Calculated properties

With hybrid DFT (HSE06), we obtain for CuInTeS in I2₁2₁2₁ a computed Eg^dir of 0.81 eV and a computed SOC-corrected band gap of 0.68 eV.

Calculations on (C2H6OS)(CHBr3) in Cc with hybrid DFT (HSE06) yield a computed Eg^dir of 4.57 eV and a computed SOC-corrected band gap of 4.47 eV.

Calculations on orthorhombic antiperovskite Sr₃SiO with GW (G₀W₀@r2SCAN) yield a computed Eg^dir of 0.94 eV, a Z factor at the valence band edge of 0.73, a spectral weight of the quasiparticle peak at the CBM of 0.75, a computed SOC-corrected band gap of 0.94 eV and a computed min. direct gap (incl. SOC) of 0.94 eV. In the lab, Sr3SiO (Pnma) shows an optical gap of 0.84 eV (from a Tauc plot for a direct gap, at room temperature, by diffuse reflectance, on a pressed powder) and a band gap of 0.84 eV (powder, diffuse reflectance).

Calculations on the francium rubidium iodide FrRb₂I₃ in P3̄m1 with hybrid DFT (HSE06) yield a computed Eg^dir of 4.74 eV, a computed SOC-corrected band gap of 4.39 eV and a computed min. direct gap (incl. SOC) of 4.39 eV.

With hybrid DFT (HSE06), we obtain for LiAu(IO₃)₄ in P1̄ a computed Eg^dir of 3.21 eV, a computed SOC-corrected band gap of 3.15 eV and a computed min. direct gap (incl. SOC) of 3.26 eV.

Calculations on Eu₂Fe(BO₃)₂ in C2/m with hybrid DFT (HSE06) yield a computed Eg^dir of 1.82 eV.

With DFT (r2SCAN), we obtain for Ba₇GeN₆ in Pbcn a computed Eg^dir of 1.45 eV.

With hybrid DFT (HSE06), we obtain for NaZn(CO3)(OH) in Pc a computed Eg^dir of 5.62 eV and a computed SOC-corrected band gap of 5.62 eV.

Calculations on Ge₃AsP₂ in C2/m with hybrid DFT (HSE06) yield a computed Eg^dir of 1.24 eV.

With hybrid DFT (HSE06), we obtain for TeSe in Fddd a computed Eg^dir of 1.29 eV, a computed SOC-corrected band gap of 1.12 eV and a computed min. direct gap (incl. SOC) of 1.26 eV. Experimentally, Se0.5Te0.5 (alloy, P3121) has an optical gap of 0.75 eV (approximate, nominal composition, optical absorption).

With r2SCAN+rVV10, we obtain for ordered GeTe₀.₇₅S₀.₂₅ in P2/c a computed Eg^dir of 0.48 eV and a computed SOC-corrected band gap of 0.37 eV.

With hybrid DFT (HSE06), we obtain for the rubidium cadmium oxide Rb₂Cd₂O₃ in P2₁/c a computed Eg^dir of 1.95 eV and a computed SOC-corrected band gap of 1.95 eV.

Calculations on the Ba-Sn compound Ba₃Sn₂ in P4₃2₁2 with hybrid DFT (HSE06) yield a computed Eg^dir of 0.94 eV.

With hybrid DFT (HSE06), we obtain for the thallium copper thorium selenide TlCuThSe₃ in Cmcm a computed Eg^dir of 2.42 eV, a computed SOC-corrected band gap of 2.23 eV and a computed min. direct gap (incl. SOC) of 2.39 eV.

With hybrid DFT (HSE06), we obtain for KSbTeO₆ in P3̄1c a computed Eg^dir of 4.75 eV.

With hybrid DFT (HSE06), we obtain for HgTi(AsO4)2 in C2/m a computed Eg^dir of 4.13 eV, a computed SOC-corrected band gap of 4.12 eV and a computed min. direct gap (incl. SOC) of 4.12 eV.

With hybrid DFT (HSE06), we obtain for Ni(AsF6)2 in P-1 a computed Eg^dir of 6.29 eV.

With hybrid DFT (HSE06), we obtain for the barium bismuth oxide Ba₈Bi₄O₁₇ in Cm a computed Eg^dir of 1.90 eV, a computed SOC-corrected band gap of 1.87 eV and a computed min. direct gap (incl. SOC) of 1.87 eV.

With hybrid DFT (HSE06), we obtain for KTl2TiBr6 in P-1 a computed Eg^dir of 2.60 eV and a computed SOC-corrected band gap of 2.35 eV.

Calculations on Sr₃TiGe₂O₉ in P3̄m1 with hybrid DFT (HSE06) yield a computed Eg^dir of 4.56 eV, a computed SOC-corrected band gap of 4.26 eV, a density of 5.92 g/cm3 and an energy above the convex hull of competing phases of 60 meV/atom.

Calculations on PbBi2Se4 in R-3m with HSE06+D3 yield a computed Eg^dir of 0.70 eV, a density of 8.12 g/cm3 and an energy above the convex hull of competing phases of 1 meV/atom. As measured, it has a band gap of 0.32 eV.

With hybrid DFT (HSE06), we obtain for C17H16ClCuN3O2 in P21 a computed Eg^dir of 2.94 eV.

Calculations on the sodium terbium yttrium selenide Na₂TbYSe₄ in P2/m with hybrid DFT (HSE06) (remark: 4f levels left out) yield a computed Eg^dir of 2.63 eV.

With hybrid DFT (HSE06), we obtain for the cesium potassium scandium fluoride CsK₂ScF₆ in P2₁/c a computed Eg^dir of 8.51 eV and a computed SOC-corrected band gap of 8.39 eV.

With r2SCANh, we obtain for Pb5S2I6 in C2/m (on the r2SCAN+rVV10 structure) a computed Eg^dir of 2.60 eV. Experimentally, it has an optical gap of 2.0 eV (approximate value, reflection spectra).

Calculations on the iron bromide FeBr₃ in P1 with hybrid DFT (HSE06) yield a computed Eg^dir of 2.65 eV.

With hybrid DFT (HSE06), we obtain for the strontium scandium molybdenum oxide Sr₂ScMoO₆ in P2₁/c a computed Eg^dir of 1.21 eV.

Calculations on the lithium yttrium magnesium chloride LiYMgCl₆ in P3̄1c with hybrid DFT (HSE06) yield a computed Eg^dir of 6.32 eV and a computed SOC-corrected band gap of 6.17 eV.

Calculations on clinopyroxene CaZnGe₂O₆ with hybrid DFT (HSE06) yield a computed Eg^dir of 4.65 eV.

With r2SCAN+U, we obtain for the cesium beryllium molybdenum fluoride CsBe₂MoF₈ in R3̄ a computed Eg^dir of 5.34 eV.

With hybrid DFT (HSE06), we obtain for AlGeSe₃ in P3̄1m a computed Eg^dir of 2.35 eV and a computed SOC-corrected band gap of 1.93 eV.

With hybrid DFT (HSE06), we obtain for the rubidium telluride Rb₂Te₂ in P6̄2m a computed Eg^dir of 1.75 eV.